TaOs3 intermetallic (Pm-3m, No. 221) | r²SCAN | volume 15 Å³/atom
Be2F8Si (P-3m1, No. 164) | r2SCAN+rVV10 | volume 9 Å³/atom
Li3BP2O8 (P-1) | r²SCAN | volume 10 Å³/atom [measured: volume 9.97 Å³/atom (293 K, diffraction)]
NiAs-type NiSb, uniaxially strained by -1.5% along [0001] | LDA | volume 16 Å³/atom [measured: unstrained NiSb (P63/mmc): volume 17.22 Å³/atom (diffraction)]